Calculated properties

θ-CuAl2 (space group I4/mcm) / DFT-r2SCAN / incompressibility 115 GPa; vs experiment: bulk modulus 113.4 GPa (4.2 K, ultrasonic pulse-echo)
SrGa2P2 (space group R-3m) / DFT-HSE06 / average volume per atom 22 Å3/atom
LaSnO (space group P4/nmm) / rev-vdW-DF2 (remark: doubtful) / DOS within ~0.4 eV of EF 0.328 states/eV per atom
Mg2Rh5AlB2 (space group P4/mbm), neutral missing aluminum atom (VAl), Al-rich / DFT-r2SCAN / formation enthalpy 3.7 eV
SrY2Ag2Al7 (space group R-3m) / DFT-r2SCAN / calculated electronic band gap 0.0 eV
YScAg4 (space group Cmmm) / DFT-r2SCAN / calculated electronic band gap 0.0 eV
Y5Ag4Au (space group P4/mmm) / DFT-r2SCAN / width of the hyperbolic frequency range 0.00 eV / ⟨ε2^inter⟩ (800–2500 nm) 28
ZnAl2SiO6 (space group P2_1/c) / DFT-r2SCAN / enthalpy of formation -2.8 eV/atom
Mg2Pd (space group Fd-3m), Mg 2p core level, reference: magnesium, in space group 194 / DFT-r2SCAN / XPS binding energy referenced to EF 49.12 eV / core-level shift -0.38 eV / initial-state BE shift -0.68 eV / screening correction to the initial-state core-level shift 0.29 eV
Y4SnTe4 (space group C2/m), at 600 K / r²SCAN+rVV10 (remark: metallic, and in good metals electrons carry most of the heat; the lattice part leaves out scattering by electrons, so may be too high) / lattice thermal conductivity along the a axis 1.7 W/(m·K) / b-axis lattice thermal conductivity 3.0 W/(m·K) / c-axis phonon thermal conductivity kph 1.9 W/(m·K)
Co3Ge (space group P6_3/mmc) / DFT-r2SCAN / average volume per atom 11 Å3/atom
Sr4CoSbO8 (space group Cmmm) / DFT-HSE06 / largest magnitude of the magnetisation integrated over one Co-centred atomic sphere 3.06 Bohr magnetons / largest magnitude of the magnetisation integrated over one O-centred atomic sphere 0.20 Bohr magnetons
Y2WO6 (space group P212121), Nb on W's site / DD-RSH-CAM / charge-state transition level (0/-) referenced to the VBM 2.19 eV / charge-state transition level (0/-) under the CBM 4.05 eV
BaMg4Zn9 (space group I4/mcm) / DFT-r2SCAN / ωp 2.84 eV / root mean square (RMS) electron velocity on the Fermi surface 5.32 ×10⁵ m/s / bulk resistivity × electron mean free path 35.3 ×10⁻¹⁶ Ω m² / minimum plasma energy ħω_p 2.71 eV / maximum plasma frequency 3.09 eV / figure of merit ρλ along the optimal transport axis 31.3 ×10⁻¹⁶ Ω m²
CoIrSn4 (space group P4/mmm) / DFT-r2SCAN / stiffness matrix element C11 169 GPa / stiffness matrix element C12 91.0 GPa / stiffness matrix element C13 87.7 GPa / stiffness matrix element C33 186 GPa / stiffness matrix element C44 36.2 GPa / stiffness matrix element C66 48.6 GPa
a-Hf0.56Si0.26La0.18O1.91 / r²SCAN+rVV10 (remark: a learned potential made the glass) / constant-volume specific heat (harmonic approximation, 100 K) 0.139 J/(g K) / constant-volume specific heat (harmonic approximation, 150 K) 0.204 J/(g K) / constant-volume specific heat (harmonic approximation, 200 K) 0.255 J/(g K) / constant-volume specific heat (harmonic approximation, 250 K) 0.294 J/(g K) / constant-volume specific heat (harmonic approximation, 300 K) 0.324 J/(g K) / constant-volume specific heat (harmonic approximation, 400 K) 0.364 J/(g K)
CuPtWO6 (space group Pc) / DFT-HSE06 / calculated direct gap Eg^dir 2.33 eV / calculated band gap with SOC 2.24 eV
AgSbOSe (space group P2_1) / DFT-r2SCAN / enthalpy of formation -0.6 eV/atom
FeHfNS2 (space group C2/m) / r²SCAN+rVV10 / enthalpy of formation -1.2 eV/atom
CCTO (CCTO), at 600 K / DFT-r2SCAN / median vg of heat-carrying phonons 3.9 km s⁻¹
Y2PdPtAl4 (space group Amm2) / DFT-r2SCAN / C_abs/V of a small sphere in water (400–700 nm) 18 μm²/μm³ / C_abs/V of a small sphere in water (700–1350 nm) 5.3 μm²/μm³
Y3MnO6 (space group Cmc2_1) / DFT-HSE06 / largest magnitude of the magnetisation integrated over one Mn-centred atomic sphere 3.19 Bohr magnetons
Na2Zn3(SeO3)4·2H2O (space group C2/c) / DFT-HSE06 / calculated direct gap Eg^dir 5.71 eV / calculated band gap with SOC 5.52 eV
MoPd6Cu (space group P4/mmm) / DFT-r2SCAN / interband contribution to ε2 at 3 eV 17 / interband contribution to ε2 at 5 eV 5.8